Calculated properties

Crystal, Space group, Case, Method, Result, expt.
K2Zn3SnAs4, Cm, -, "r²SCAN+rVV10, harmonic, at constant volume", "molar heat capacity at constant volume at 298 K (harmonic, r²SCAN) 239 J/(mol K)", -
Ca4NiO6, R-3c, element: Ca, "r²SCAN, harmonic", r2SCAN first phonon gap ω_top/ω_bottom (no gap = 1) 1; r2SCAN zero-point vibrational energy 62.6 meV/atom; entropy of lattice vibrations at 298 K at the r2SCAN level 201 J/(mol K); r2SCAN Ca-projected mean phonon frequency ⟨ω⟩ 232 cm-1; calcium mean force constant ⟨F⟩ calculated with r2SCAN 145 N/m; single-axis r.m.s. atomic displacement √⟨u²⟩ of Ca at T = 0 K (r2SCAN meta-GGA) 0.0459 Å, -
Au2Si2Th, I4/mmm, element: Au, "PBEsol, harmonic, at constant volume", "constant-volume heat capacity at 298 K (PBEsol, harmonic approximation) 116.0 J/(mol K)", -
BiO4Pa, P4/mmm, -, "r²SCAN, harmonic", r2SCAN first phonon gap ω_top/ω_bottom (no gap = 1) 1.02; r2SCAN zero-point vibrational energy 51.7 meV/atom; entropy of lattice vibrations at 298 K at the r2SCAN level 153.0 J/(mol K), -
NiSi6Tc5Y3, F222, -, "PET-OMAD, quasi-harmonic to first order, at constant pressure (on a structure that the potential relaxed and DFT didn't)", constant-pressure heat capacity at 300 K from a machine-learning potential 336 J/(mol K), -
sodium tetrahydroxozincate (Na2Zn(OH)4), P21/c, -, "r²SCAN, harmonic", "entropy of lattice vibrations at 298 K at the r2SCAN level 197 J/(mol K); minimum r2SCAN phonon frequency at cell-doubling zone-boundary points (negative if imaginary) 46 cm-1; max. phonon frequency at q = 0 (r2SCAN, without NAC) 3751 cm-1; r2SCAN phonon frequency averaged over all modes 787 cm-1; r2SCAN zero-point vibrational energy 146.3 meV/atom; softest unstable phonon frequency calculated with the r2SCAN functional (negative, or 0 if there is none) 0 cm-1", -
Pb, Fm-3m, -, PBEsol, mean linear thermal expansivity at 300 K 23.73 ppm/°C; macroscopic Grüneisen parameter at 300 K 2.395; constant-pressure heat capacity at 300 K 26.47 J/(mol K); S at 298.15 K 62.11 J/(mol K), "linear thermal expansion coefficient = 30 10⁻⁶/K, Grüneisen parameter = 2.77 (293 K), heat capacity = 26.7 J/(mol K), standard entropy = 65 J/(mol K) (cubic, 298 K)"
Ba5O4(O2), Cm, -, "a learned potential, harmonic, on a structure that the potential relaxed and DFT didn't", "upper-to-lower edge frequency ratio of the lowest phonon band gap (machine-learning potential, 1 if no gap) 2.16; EZP (ML potential) 37.4 meV/atom; vibrational entropy at 298 K from a machine-learning potential 362 J/(mol K)", -
Al5C6N4Si5, P3m1, -, "a learned potential, quasi-harmonic to first order, at constant pressure, on a structure that the potential relaxed and DFT didn't", constant-pressure heat capacity at 300 K from a machine-learning potential 292 J/(mol K), -
rock-salt potassium bromide (KBr), -, at 3 GPa, PBE, constant-pressure heat capacity at 300 K 49.86 J/(mol K); S at 298.15 K 88.32 J/(mol K), "KBr (Fm-3m) at ambient pressure: heat capacity = 52.3 J/(mol K) (300 K); KBr (cubic, Fm-3m) at ambient pressure: standard entropy = 95.9 J/(mol K) (298 K)"
galena (PbS), Fm-3m, at 3 GPa, LDA, mean linear thermal expansivity at 300 K 11.86 ppm/°C; macroscopic Grüneisen parameter at 300 K 1.676; constant-pressure heat capacity at 300 K 48.74 J/(mol K); S at 298.15 K 82.76 J/(mol K), "PbS (Fm-3m) at ambient pressure: Grüneisen parameter = 1.98 (polycrystal, 320 K), heat capacity = 49.5 J/(mol K) (298.15 K, evaluated compilation), standard entropy = 91.2 J/(mol K) (298.15 K, evaluated compilation); PbS (cubic, Fm-3m) at ambient pressure: linear thermal expansion coefficient = 20.3 10⁻⁶/K"
Ga4PN3, P-43m, -, PET-OMAD-S (machine-learned potential), mean linear thermal expansivity at 300 K 5.811 ppm/°C; macroscopic Grüneisen parameter at 300 K 1.021; constant-pressure heat capacity at 300 K 156.40 J/(mol K); S at 298.15 K 157.84 J/(mol K), -
CaAgI3, R-3c, temperature: 300, "self-consistent phonons (a learned potential corrected by PBEsol, on DFT's structure as the potential relaxed it when warm)", S_vib(300 K) from SCPH with a PBEsol-corrected MLIP 272.0 J/(mol K), -
Fe2N5Tb3, Immm, -, "PBEsol, harmonic, at constant volume", "constant-volume heat capacity at 298 K (PBEsol, harmonic approximation) 196 J/(mol K)", -
IrSi2, Fm-3m, -, "a learned potential, harmonic, on a structure that the potential relaxed and DFT didn't", "upper-to-lower edge frequency ratio of the lowest phonon band gap (machine-learning potential, 1 if no gap) 1.37; EZP (ML potential) 44.5 meV/atom; vibrational entropy at 298 K from a machine-learning potential 81.0 J/(mol K)", -
rock-salt NaBr, Fm-3m, -, PBEsol, mean linear thermal expansivity at 300 K 40.92 ppm/°C; macroscopic Grüneisen parameter at 300 K 1.708; constant-pressure heat capacity at 300 K 51.64 J/(mol K); S at 298.15 K 86.32 J/(mol K), "linear thermal expansion coefficient = 43 10⁻⁶/K (NaCl type), Grüneisen parameter = 1.65 (NaCl structure, from thermal data), heat capacity = 51.46 J/(mol K) (rock salt, 295 K), standard entropy = 20.1 cal/(mol K) (298 K, heat capacity integration)"
CuRbS4Sm2, Cmcm, -, "PBEsol, harmonic", "vibrational entropy at 298 K (PBEsol) 277.6 J/(mol K); minimum phonon wavenumber over wave vectors that double the unit cell (DFT-PBEsol, negative when imaginary) 25 cm-1; PBEsol maximum zone-center phonon frequency without the nonanalytic term 325 cm-1; ⟨ωph⟩ from PBEsol 168 cm-1; E_ZPE from PBEsol phonons 31.2 meV/atom; upper bound over lower bound of the lowest phononic bandgap from DFT-PBEsol (taken as 1 without a gap) 1.25", -
K2NaSb, Cmcm, element: Na, "PBEsol, harmonic, at constant volume", "constant-volume heat capacity at 298 K (PBEsol, harmonic approximation) 97.6 J/(mol K)", -
sodium tetrafluoroberyllate (Na2BeF4), C2/c, -, "a learned potential, harmonic, on a structure that the potential relaxed and DFT didn't", "upper-to-lower edge frequency ratio of the lowest phonon band gap (machine-learning potential, 1 if no gap) 1.11; EZP (ML potential) 61.2 meV/atom; vibrational entropy at 298 K from a machine-learning potential 163.8 J/(mol K)", -
AlO6SbSr2, R-3, element: Sb, "r²SCAN, harmonic, at constant volume", "molar heat capacity at constant volume at 298 K (harmonic, r²SCAN) 193 J/(mol K)", -
KO3Tc, Pm-3m, "double counting: following, kelvin: 600", PBEsol+DMFT at 600 K, "magnetic-ion character at the poorer band edge in DMFT, set to 0 if gapless or if a wide band determines the gap 0.0 %; electronic heat capacity coefficient by DMFT 6.5 mJ/(mol K²)", -
Co8FeS8, Fm-3m, "double counting: fixed, kelvin: 600", PBEsol+DMFT at 600 K with a fixed double counting, "magnetic-ion character at the poorer band edge in DMFT, set to 0 if gapless or if a wide band determines the gap 0.0 %; electronic heat capacity coefficient by DMFT 27 mJ/(mol K²)", -
CdInRh2, Fm-3m, -, "PBEsol, harmonic, at constant volume", "constant-volume heat capacity at 298 K (PBEsol, harmonic approximation) 95.6 J/(mol K)", -
α-gadolinium sesquisulfide (Gd2S3), -, -, "a learned potential, harmonic, at constant volume, on a structure that the potential relaxed and DFT didn't", harmonic heat capacity at 298 K by a learned potential 115.0 J/(mol K), -
GeSiTcY, Cmcm, -, "PET-OMAD, quasi-harmonic to first order, at constant pressure (on a structure that the potential relaxed and DFT didn't)", constant-pressure heat capacity at 300 K from a machine-learning potential 92.0 J/(mol K), -
IrPS, Pmn21, temperature: 600, "self-consistent phonons (a learned potential corrected by PBEsol, on DFT's structure as the potential relaxed it when warm)", "S_vib(600 K) from SCPH with a PBEsol-corrected MLIP 109.2 J/(mol K); T_min for dynamical stability (SCPH, PBEsol-corrected MLIP) 0.0 K", -
Ba2CuO4Sc, P4/mmm, -, "PBEsol, harmonic", upper bound over lower bound of the lowest phononic bandgap from DFT-PBEsol (taken as 1 without a gap) 1.14; E_ZPE from PBEsol phonons 48.1 meV/atom; vibrational entropy at 298 K (PBEsol) 224.8 J/(mol K), -
Sc2Ti2B5C, P-3m1, -, "PBEsol, quasi-harmonic to first order, at constant pressure, with the electrons' part, if any", molar heat capacity Cp at 300 K using the PBEsol functional 162 J/(mol K), -
GaIn2Sb3, I-4m2, -, PET-OMAD-S (machine-learned potential), lowest zone-centre optic mode frequency (negative when imaginary) 44.30 cm-1; mean linear thermal expansivity at 300 K 6.184 ppm/°C; macroscopic Grüneisen parameter at 300 K 0.656; constant-pressure heat capacity at 300 K 145.08 J/(mol K); S at 298.15 K 257.10 J/(mol K), -
TaW3, Cmmm, -, PBEsol, lowest zone-centre optic mode frequency (negative when imaginary) 96.08 cm-1; mean linear thermal expansivity at 300 K 4.603 ppm/°C; macroscopic Grüneisen parameter at 300 K 1.643; constant-pressure heat capacity at 300 K 96.64 J/(mol K); S at 298.15 K 132.84 J/(mol K), -
B4Nd3O12Y, Pm, -, "a learned potential, quasi-harmonic to first order, at constant pressure, on a structure that the potential relaxed and DFT didn't", constant-pressure heat capacity at 300 K from a machine-learning potential 336 J/(mol K), -
As2B3Sb, Imm2, -, PET-OMAD-S (machine-learned potential), mean linear thermal expansivity at 300 K 4.116 ppm/°C; macroscopic Grüneisen parameter at 300 K 0.744; constant-pressure heat capacity at 300 K 107.94 J/(mol K); S at 298.15 K 109.50 J/(mol K), -